Calculated properties

| Formula | Space group | Case | Theory | Remark | Result | lab value |
|---|---|---|---|---|---|---|
| Al2InSc5 | I4/mcm | - | r2SCAN meta-GGA | - | DOS near E_F (about ±0.4 eV) 0.924 states/eV per atom | - |
| MnCu3NaSe4 | P-43m | - | r2SCAN meta-GGA | - | saturation magnetisation μ_0M_s 0.18 T; spin polarization ratio at the Fermi level 100 % | - |
| C10H14DyN3O10 | P-1 | - | HSE06 hybrid DFT | 4f levels left out | calculated minimum direct band gap 3.50 eV | - |
| GaPO2S2 | P1 | - | HSE06 hybrid DFT | - | calculated bandgap 4.32 eV | - |
| Hf0.5Sc0.5B2 | P6/mmm | configurationally random alloy | r2SCAN meta-GGA | - | average first-neighbour Hf–B interatomic distance 2.52 Å; average first-neighbour Sc–B interatomic distance 2.52 Å | - |
| CdErCsTe3 | Cmcm | - | r2SCAN+rVV10 and r2SCAN | - | Fröhlich α (electrons) 1.77; polaronic binding energy of a conduction electron 29 meV; electron-polaron mass m_pol 0.72 m0; α_h 1.67; E_b (hole polaron) 27 meV; effective mass of the hole polaron 0.61 m0 | - |
| CaTe | P63/mmc | +0.5% [1-100] uniaxial strain | DFT-LDA | - | cell volume per atom 30.4 Å3/atom | unstrained CaTe (Fm-3m): volume 31.93 Å³/atom (diffraction) |
| BiB3O6 | C2 | - | G0W0@r2SCAN (with r2SCAN's spin-orbit coupling added) | - | calculated G0W0+SOC direct band gap 6.32 eV; calculated ΔE_g (direct minus fundamental, SOC-corrected G0W0) 0.49 eV | - |